First-principles data

Crystal  Symmetry  System  Method  Remark  Result  lab value
CaCr₂O₄  #59  -  r²SCAN+U  -  dE_g/dP 9.0 meV/GPa; computed band gap volume deformation potential -1.28 eV; computed volume deformation potential of the minimum direct band gap -1.39 eV; log-log slope of magnetic moment versus volume 0.19; bulk modulus −V(∂P/∂V) 142 GPa  CaCr2O4 (Pnma): bulk modulus 183 GPa (295 K, synchrotron X-ray diffraction to 16.2 GPa)
CaGa₂Ge  #62  -  r2SCAN  -  Vzz(Ca) -0.76 ×10²¹ V/m²; EFG asymmetry parameter η at the Ca site 0.74; magnitude of the Ca quadrupole coupling constant 0.748 MHz; maximum calcium nuclear quadrupole resonance (NQR) frequency 0.151 MHz; Vzz(Ge) 4.85 ×10²¹ V/m²; EFG asymmetry parameter η at the Ge site 0.58  -
Eu2O3  C2/m  -  r2SCAN  -  average QTAIM atomic volume of Eu 15.3 Å3; average QTAIM atomic volume of O 14.2 Å3  -
TaFeRhPt  #47  -  r2SCAN  -  modulus of rigidity 132 GPa; elastic modulus 336 GPa; transverse contraction ratio 0.27; mass density 15.4 g/cc; bulk modulus −V(∂P/∂V) 246 GPa; AU 0.59  -
R-3m Sb2Te3(0001) on F-43m InP(111)B  -  -  r²SCAN+rVV10  -  work of separation per unit area 0.43 J m-2; minimum interfacial distance 3.16 Å; interfacial dipole -0.45 eV  -
MnPd₆Zn₃  #11  -  r2SCAN  -  net magnetic moment μ 0.00 μ_B/atom  -
BaPtF₆ (11-20) surface  #166  outermost layer 2 F, subsurface BaPtF₂  r2SCAN  -  occupied surface-state energy relative to the VBM 0.24 eV; mean of the two principal surface stresses (tension positive) 0.6 N/m  -
Sn(PF₆)F  #1  S(F), 1a position with (x, y, z) = (0.03, 0.95, 0.43)  r²SCAN+rVV10 with HSE06 band edges  further charges may be stable  E(0/-1) - E_VBM 2.38 eV; E_CBM - E(0/-1) 3.86 eV  -
BaIn₃Bi₃  #148  -  r²SCAN+rVV10  -  computed Eg (with SOC) 0.00 eV  -
B₄C  #8  T/K = 600  r2SCAN  -  third-order force as a percentage of the second-order force for classical thermal displacements 16; four-phonon scattering as a percentage of all scattering of heat-carrying phonons 3; percent of lattice heat conduction due to interband phonon tunneling 2  -
Ru₆CuRhAl₁₆  #12  -  r2SCAN  -  average bond length from Cu to its 14 closest atoms 2.789 Å; average bond length from Rh to its 14 closest atoms 2.798 Å  -
CsHfON  #29  -  r²SCAN + SOC  -  energy separation of the spin-split valence bands 0.00 meV; energy separation of the spin-split conduction bands 210 meV  -
Sc₄PtAgAu₂  #166  -  r2SCAN  -  plasma frequency ωp 4.89 eV; √⟨v_F²⟩ 5.29 ×10⁵ m/s; resistivity–mean free path product (ρλ) 11.4 ×10⁻¹⁶ Ω m²; minimum plasma frequency 4.38 eV; maximum Drude plasma frequency 5.13 eV; product of resistivity and electron mean free path along the most favourable axis 10.4 ×10⁻¹⁶ Ω m²  -
SrCaCu₄O₄  #119  +6.75% shear, axes [100] and [001]  PBEsol  -  computed Eg (direct) 1.426 eV  -
amorphous In₄₀O₆₀  -  Se(In), averaged over sites  HSE06  this method failed its lab check; a learned potential made the glass; often metastable  E(+1/0) - E_VBM 3.13 eV; E_CBM - E(+1/0) -1.02 eV  -
low-temperature argyrodite Cu₈GeS₆  -  -  r2SCAN  signs depend on the cell's orientation  piezo constant e15 0.25 C m⁻²; piezo constant e24 -0.19 C m⁻²; piezo constant e31 0.21 C m⁻²; piezo constant e32 -0.52 C m⁻²; piezo constant e33 -1.42 C m⁻²  -